Calculated properties

formula & symmetry & system & measured & theory & result \\
\hline
NSO$_{3}$F$_{3}$ & P1, no. 1 & - & - & r²SCAN+D3 & E$_{f}$ -0.9 eV atom⁻¹ \\
ordered Ta$_{0.5}$Nb$_{0.5}$Cl$_{4}$ & C2, no. 5 & - & - & an optimally tuned hybrid (PBE-based) & tuned short-range exact-exchange mixing parameter 19.1 %; ⟨r²⟩ − ⟨r⟩² of the Wannier function used for tuning 5.30 Å² \\
delafossite ScCuO2 & R-3m & at 2.5 GPa & ScCuO2 (R-3m) at ambient pressure: volume = 12.75 Å³/atom (diffraction) & rigid-ion Morse (force field) & average volume per atom 13 Å³ per atom \\
ordered ZnIn0.5Ga0.5AlO4 & #12 & - & - & LDA & energy relative to the composition-weighted average of ZnInAlO$_{4}$ and ZnGaAlO$_{4}$ in their Imma forms 6.334 meV atom⁻¹ \\
Bi$_{3}$SbTe$_{6}$ & Cm, no. 8 & freestanding sheet, 2 layers & - & rVV10 & energy of cleavage 0.4 J/m^2 \\
MgThF6 & Fm-3m & - & - & r²SCAN & average volume per atom 19 Å³ per atom \\
Fe2Co7Ni & P3m1 & - & - & GGA-PBEsol & electronic density of states near the Fermi level (within about 0.2 eV) 1.023 states/eV per atom; spin polarization near E$_{F}$ -57.01 %; maximum site-projected spin moment 2.348 Bohr magnetons \\
Nb$_{2}$SiTe$_{4}$ & P2$_{1}$/c, no. 14 & no spin & - & r²SCAN+rVV10 & calculated density 6.58 g/cm³; cohesion energy 4.62 eV atom⁻¹ \\